Computed values

Q: What does r2SCAN give for rhombohedral Na$_{3}$In$_{3}$RuO$_{8}$ (R$\bar{3}$m)?
A: The EFG tensor eigenvalue V$_{zz}$ for Na is -0.69 ×10²¹ V/m², the Na-site field-gradient asymmetry parameter is 0.13, the absolute value of eQV_zz/h at the sodium nucleus is 1.74 MHz, the Na NQR frequency ν$_{NQR}$ (highest line) is 0.872 MHz, the EFG tensor eigenvalue V$_{zz}$ for In is 9.46 ×10²¹ V/m² and the In-site field-gradient asymmetry parameter is 0.19.

Task: estimate the r2SCAN+rVV10 result for monoclinic Tl$_{3}$Ce$_{2}$ScS$_{6}$ (C2/m).
Answer: volume 26.3 Å³ per atom

Task: estimate the r2SCAN result for Ir (R-3m).
Answer: volume 14.2 Å³ per atom
As measured, Ir (Fm-3m) has a volume of 14.15 Å³/atom (diffraction).

Q: What does r2SCAN give for PbAlSbO6 (P-31c)?
A: The E$_{hull}$ is 17 meV/atom, the E$_{coh}$ per atom is 4.74 eV per atom, the ρ is 7.35 g/cm^3 and the formation energy per atom including spin-orbit coupling is -1.812 eV per atom.

Task: estimate the r2SCAN+rVV10 result for Pnma ThSe2(001) on P63/mmc SrCuAs(11-20).
Answer: W$_{sep}$ 1.40 J/m², shortest interatomic distance across the interface 2.44 Å and interface dipole (ID) 1.69 eV

Q: What does r2SCAN+SOC give for triclinic C$_{19}$H$_{13}$NO (P$\bar{1}$)?
A: The magnitude of the valence-band spin splitting is 0.00 meV, the valence-band spin-splitting coefficient α is 0.00 eV Å, the conduction-band spin splitting is 0.00 meV and the spin-splitting parameter α of the conduction band is 0.00 eV Å.

Task: estimate the r2SCAN+SOC result for electrons in BiSbTe3 (P2/m) (remark: The undoped crystal's own electrons and holes change the coefficient by 10 μV/K or more up to 10¹⁹ per cm³ at 300 K, up to 10¹⁹ at 600 K and up to 10²⁰ at 900 K, and the second set's often at heavier doping and lower temperature too. Those values, of which some even have their sign reversed, hang on the gap, and on giving electrons and holes the same relaxation time. r2SCAN usually makes a gap too narrow. HSE06 gives these bands a gap of 0.12 eV).
Answer: highest power factor normalised by the relaxation time at 300 K 6.4 ×10¹⁰ W/(m K² s)

Q: What does r2SCAN give for tetragonal Pb$_{2}$SSe (I$\bar{4}$2d)?
A: The lowest zone-center optical phonon frequency (negative if imaginary) is -36.67 1/cm.

Task: estimate the r2SCAN+U result for tetragonal MgNbMoO$_{6}$ (P4$_{2}$nm).
Answer: electron effective mass m$_{n}$* (density of states) 3.1 m_0, conduction band effective density of states N$_{c}$ at 300 K 1.3e+20 per cm³, separation between the lowest conduction band and the next one of the same spin 0.25 eV, energy separation to the opposite-spin conduction band minimum 0.45 eV, m$_{h}$ 3.5 m_0 and hole density-of-states effective mass 3.1 m_0

Task: estimate the WC result for tetragonal MnZn (P4/mmm) (fixed MnAl cell).
Answer: density of electronic states g(E) within roughly 0.2 eV on either side of the Fermi level 0.785 states/eV per atom, average Fermi velocity 3.782 10⁵ m/s, spin polarization near E$_{F}$ -48.49 % and max. atomic spin moment m$_{s}$ 2.952 μ_B
Experiment gives unstrained Mn0.50Zn0.50 (alloy, β1, CsCl type, Pm-3m) an ordered moment of 3.4 μB (for Mn, canted, total Mn moment, neutron diffraction).

Q: What does HSE06 give for the point defect Ca$_{Pt}$ in monoclinic Ca$_{2}$PtSnO$_{6}$ (P2$_{1}$/c) (remark: further charges may be stable)?
A: The double acceptor level (2-/1-) above E$_{v}$ is 0.50 eV and the double acceptor level (2-/1-) below E$_{c}$ is 2.25 eV.

Task: estimate the r2SCAN+rVV10 result for orthorhombic Ba$_{5}$In$_{4}$Te$_{4}$S$_{7}$ (Imm2).
Answer: number of 5p electrons per barium atom in filled states 6.0, barium 5p band centre (filled states only, valence band top at zero) -12.57 eV, number of 5s electrons per indium atom in filled states 1.0, indium 5s band centre (filled states only, valence band top at zero) -6.17 eV, number of 5p electrons per indium atom in filled states 1.7 and number of 5s electrons per tellurium atom in filled states 1.7

Task: estimate the r2SCAN result for tetragonal Nb$_{8}$Co$_{2}$PdSb$_{4}$ (I$\bar{4}$2m).
Answer: magnetic moment 0.00 μB per atom

Q: What does PBEsol give for hexagonal W$_{2}$MoCrN$_{4}$ (P$\bar{6}$)?
A: The E$_{form}$ is -0.48 eV per atom.

Task: estimate the r2SCAN result for monoclinic PtAgAu$_{2}$Sn$_{6}$ (P2$_{1}$/c).
Answer: EFG tensor eigenvalue V$_{zz}$ for Ag 2.99 ×10²¹ V/m² and Ag-site field-gradient asymmetry parameter 0.81

Task: estimate the PBEsol result for orthorhombic Mn$_{3}$Al$_{2}$Ge (Cmmm).
Answer: plasma energy of the carriers of each spin 2.5 eV, per-spin electronic density of states D(E$_{F}$) 0.34 per eV per atom, electron-phonon coupling strength for carriers of either spin 0.55 and transport e-ph coupling strength for each spin direction 0.54

Q: What does r2SCAN give for rhombohedral Bi$_{2}$NiGaO$_{6}$ (0001) (R3) (top layer Ga, then 3 O and, on the other side, top layer Bi, then 3 O)?
A: The mean E$_{surf}$ is 0.83 J/m² and the mean surface stress (f$_{xx}$ + f$_{yy}$)/2 (tension positive) is 0.3 N/m.

Task: estimate the PBE result for orthorhombic CoB (cobalt monoboride) (Pnma).
Answer: E$_{form}$ -0.40 eV per atom

Task: estimate the phonons at Γ and the response to a field (r2SCAN+rVV10) result for monoclinic Cd$_{2}$Se$_{3}$S (Pm).
Answer: AMSET input static dielectric constant ε$_{0}$ 15.3 and polar phonon effective energy ħω_eff 19 meV

Q: What does r2SCAN give for CaTbCuSe2S (Cmcm)?
A: The electron effective mass m$_{e}$* along the a direction is 0.36 m_0, the conduction-band effective mass along b is 1.0 m_0 and the m$_{e}$*[001] is 1.0 m_0.

Q: What does r2SCAN with HSE06 band edges give for the point defect Be$_{i}$ in tetragonal SrBe$_{2}$N$_{2}$ (I4/mcm) (remark: further charges may be stable)?
A: The no-phonon line energy for hole trapping by the defect in charge state +1 is 2.56 eV, the reorganization energy for hole capture by the q = +1 defect is 0.52 eV, the average phonon energy ⟨ħω⟩ for hole trapping at a defect of charge +1 is 73 meV, the lower-bound Huang-Rhys factor for capture of a hole by the defect with charge +1 is 7.0, the crossing-point barrier for nonradiative multiphonon hole capture by the center in charge state +1 is 2.03 eV and the E$_{em}$ (radiative h⁺ capture, initial charge +1) is 2.04 eV.

Task: estimate the r2SCAN+rVV10 result for Pd(111) on MoSi2(101) (molybdenum disilicide structure) (remark: this method failed its lab check).
Answer: W$_{sep}$ 4.33 J/m², adhesion work (no more than twice the surface energy of the metal) 3.78 J/m² and contact angle θ 0 degrees

Q: What does r2SCAN+rVV10 give for Pm-3m ZrRu(110) on P63mc GaN(11-20), fit 2 (remark: this method failed a lab check: work of separation)?
A: The W$_{sep}$ is 2.87 J/m².

Task: estimate the PET-OMat-S (machine-learned potential) result for Ba2Ga4Te5Se3 (Pm).
Answer: bulk modulus B$_{0}$ 20 GPa

Task: estimate the r2SCAN result for monoclinic Na$_{2}$Sc$_{2}$TcO$_{6}$ (C2/m).
Answer: E$_{hull}$ 37 meV/atom, E$_{coh}$ per atom 5.75 eV per atom and ρ 3.97 g/cm^3

Task: estimate the r2SCAN result for B2 potassium fluoride.
Answer: phonon cutoff frequency 323 1/cm, highest long-wavelength LO phonon frequency ω$_{LO}$ 323 1/cm, first moment of the normalized phonon density of states 165 1/cm, Debye temperature from the mean phonon frequency 316 K, largest gap in the vibrational density of states (VDOS) 0 1/cm and zero-point energy 30.6 meV/atom
In experiments on KF (Fm-3m), the zone-centre LO phonon is 324 cm⁻¹ and the Debye temperature is 335.9 K (from elastic constants, ultrasonic elastic constants at low temperature).

Q: What does r2SCAN give for Al2GaP3 (C2/m)?
A: The cell parameter a is 6.192 Å, the unit-cell parameter b is 10.81 Å, the c-axis lattice parameter is 3.582 Å, the ρ is 3.672 g/cm^3, the mean NN distance is 2.520 Å and the average nearest-neighbor distance around P (CN = 6) is 2.537 Å.

Task: estimate the r2SCAN result for triclinic Y$_{3}$SbO$_{7}$ (P$\bar{1}$) (600 K).
Answer: lattice contribution to the thermal conductivity 2.5 W/m·K, κ$_{lat}$ without phonon-isotope scattering 2.5 W/m·K, lattice thermal conductivity at a grain size of 100 nm 2.0 W/m·K, lattice contribution to the thermal diffusivity 0.85 mm²/s, isochoric volumetric heat capacity 2.91 MJ/(m³ K) and anharmonic linewidth/frequency (heat-capacity-weighted, %) 5.5

Task: estimate the r2SCAN result for monoclinic CrNi$_{3}$As$_{4}$ (P2/m) (remark: metallic, and in good metals electrons carry most of the heat).
Answer: K/G 2.29, compressional wave velocity 5.24 km/s, transverse elastic wave velocity v$_{t}$ 2.75 km/s, mean sound speed 3.08 km/s, T$_{D}$ 374 K and minimum phonon thermal conductivity 1.0 W/m·K

Task: estimate the r2SCAN result for orthorhombic HoMnGe (Pnma).
Answer: net magnetic moment excluding 4f moments 0.00 μB per formula unit

Q: What does r2SCAN give for weberite-type Ag$_{2}$ZnAlF$_{7}$ (011) (top layer 2 F, then F and, on the other side, top layer F, then F and 2 F)?
A: The mean E$_{surf}$ is 0.53 J/m², the unoccupied surface-state depth (E$_{c}$ − E$_{ss}$) is 0.20 eV and the mean surface stress (f$_{xx}$ + f$_{yy}$)/2 (tension positive) is 1.6 N/m.

Task: estimate the r2SCAN with HSE06 band edges result for the point defect Mg$_{Ga}$ in CuPt-ordered InGaP$_{2}$ (R3m) (under the most favorable growth conditions for the defect).
Answer: formation energy (E$_{F}$ = E$_{g}$/2) 0.21 eV